{"formula": "Ag₆Mn₃Cl₁₄", "sg": "#143", "xc": "r²SCAN+U", "total magnetic moment per atom [μ_B/atom]": 0.57}
{"formula": "LaY3Mn4Si4", "sg": "P4mm", "xc": "r2SCAN", "G [GPa]": 58.3, "Young's modulus (Y) [GPa]": 140, "Poisson's ratio": 0.20, "crystal density [g/cm^3]": 5.09, "bulk modulus [GPa]": 78.7, "A_U": 0.22}
{"formula": "RbMoO(PO4)Cl", "sg": "P4/nmm", "xc": "HSE06", "calculated band gap [eV]": 2.85}
{"formula": "YMgAg", "sg": "#189", "case": "(0001) face", "xc": "r2SCAN", "surface energy [J/m^2]": 1.07}
{"formula": "BaFe₂H₆", "sg": "#191", "xc": "r2SCAN", "absorptance averaged over the solar spectrum in the opaque limit [%]": 71, "T_vis of a 10 nm film [%]": 61, "hyperbolic bandwidth [eV]": 0.19, "average imaginary part of the interband relative permittivity (800–2500 nm)": 6.3}
{"formula": "InNbS₂", "sg": "#187", "xc": "r2SCAN", "optical absorption per unit volume of a small spherical particle in water between 400 and 700 nm [μm²/μm³]": 10, "optical absorption per unit volume of a small spherical particle in water between 700 and 1350 nm [μm²/μm³]": 5.5}
{"formula": "D88 Zr₅Si₃", "case": "single phosphorus impurity atom", "xc": "r2SCAN", "remark": "it replaces Si", "dissolution enthalpy under solute-saturated conditions [eV]": 0.08, "volume change [Å³ per solute atom]": -3.1}
{"formula": "amorphous W₅₅Si₂₁P₂₄", "xc": "r2SCAN", "remark": "a learned potential made the glass; this method failed its lab check", "sum of electronic and vibrational thermal conductivities at 300 K [W/(m K)]": 3.75, "electronic thermal conductivity at 300 K [W/(m K)]": 3.31, "vibrational thermal conductivity κ_vib (300 K) [W/(m K)]": 0.44}
{"formula": "Ti5VC3", "sg": "Cmmm", "xc": "r2SCAN", "C44 [GPa]": 111, "C55 [GPa]": 109, "C66 [GPa]": 87.2}
{"formula": "zinc-blende MgS", "xc": "r2SCAN", "volume [Å³/atom]": 22.7, "measured": "MgS (Fm-3m): volume = 17.61 Å³/atom (diffraction)"}
{"formula": "Sc₃RuGa₂Al₃", "sg": "#189", "xc": "r2SCAN", "C11 [GPa]": 184, "C12 [GPa]": 57.2, "C13 [GPa]": 71.2, "C33 [GPa]": 188, "C44 [GPa]": 88.2}
{"formula": "La2Ni2In", "sg": "Pbam", "case": "(320) surface, no spin", "xc": "r2SCAN", "surface energy [J/m^2]": 1.05}
{"formula": "Ca₂CeZrP₄", "sg": "#10", "xc": "r2SCAN", "density of states effective mass for electrons [m_e]": 0.47, "effective density of states at the conduction band edge at 300 K [cm⁻³]": 8.1e+18, "ΔE to next CB [eV]": 0.02, "m_h [m_e]": 0.63, "hole DOS mass m_dh [m_e]": 1.0, "valence-band effective DOS at 300 K [cm⁻³]": 2.5e+19}
{"formula": "Zr7I6Br8", "sg": "R3", "xc": "r2SCAN", "crystal density [g/cm^3]": 5.46, "formation energy with respect to competing phases [meV atom⁻¹]": 26, "cohesive energy per atom [eV atom⁻¹]": 4.04}
{"formula": "C4H6N7NaO2", "sg": "P21/c", "xc": "r²SCAN+rVV10", "energy separation ΔE to the next valence band [eV]": 0.00}
{"formula": "AgNi₂TeO₆", "sg": "#1", "case": "at a temperature of 600 K", "xc": "r²SCAN+U", "intragranular κ_lat along the a axis (grain size 100 nm) [W/(m K)]": 2.5, "b-axis κ_ph within one 100 nm crystallite [W/(m K)]": 2.2, "intragrain lattice thermal conductivity along c for a grain size of 100 nm [W/(m K)]": 2.2}
{"formula": "double perovskite Ca₃TeO₆", "case": "Ca-site Li, 2a (0, 0, 0), allowed μ_i giving the lowest defect ΔH_f", "xc": "r²SCAN with HSE06 band edges", "remark": "further charges may be stable", "formation energy at the VBM for charge state +1 [eV]": 1.72, "formation energy at the VBM for charge state 0 [eV]": 1.48, "formation energy at the VBM for charge state -1 [eV]": 2.72}
{"formula": "Cs₂ZrF₆", "sg": "#164", "case": "Cs-site Ba, in the growth environment that most promotes this defect", "xc": "r²SCAN with HSE06 band edges", "remark": "further charges may be stable", "formation energy at the VBM for charge state +1 [eV]": -6.53, "formation energy at the VBM for charge state 0 [eV]": 0.58, "formation energy at the VBM for charge state -1 [eV]": 10.35}
{"formula": "Ba(NH₃)₂S₂", "sg": "#2", "xc": "r²SCAN+rVV10", "hole DOS mass m_dh [m_e]": 4.6, "valence-band effective DOS at 300 K [cm⁻³]": 2.5e+20, "energy separation ΔE to the next valence band [eV]": 0.30}
{"formula": "SrSc₂S₄", "sg": "#62", "xc": "r2SCAN", "density of states effective mass for electrons [m_e]": 0.78, "effective density of states at the conduction band edge at 300 K [cm⁻³]": 1.7e+19, "ΔE to next CB [eV]": 0.18, "m_h [m_e]": 0.81, "hole DOS mass m_dh [m_e]": 1.2, "valence-band effective DOS at 300 K [cm⁻³]": 3.5e+19}
{"formula": "Gd₆NiCl₁₀", "sg": "#2", "xc": "r²SCAN+rVV10", "energy above the hull (EAH) [meV atom⁻¹]": 5, "cohesive energy per atom [eV atom⁻¹]": 4.75, "crystal density [g/cm^3]": 4.84}
{"formula": "C₉H₁₁N₃O₂S", "sg": "#9", "xc": "r²SCAN+rVV10", "density of states effective mass for electrons [m_e]": 6.2, "effective density of states at the conduction band edge at 300 K [cm⁻³]": 3.9e+20, "ΔE to next CB [eV]": 0.00, "m_h [m_e]": 14, "hole DOS mass m_dh [m_e]": 11, "valence-band effective DOS at 300 K [cm⁻³]": 9.8e+20}
{"formula": "wurtzite BeS", "case": "p-type conduction", "xc": "HSE06 + SOC", "maximum S²σ/τ at 300 K [×10¹⁰ W/(m K² s)]": 7.7, "maximum S²σ/τ at 600 K [×10¹⁰ W/(m K² s)]": 27, "maximum S²σ/τ at 900 K [×10¹⁰ W/(m K² s)]": 53}
{"formula": "BaZrN₂", "sg": "#129", "xc": "HSE06", "calculated band gap [eV]": 2.07, "measured": "band gap = 1.97 eV (polycrystal, optical absorption edge)"}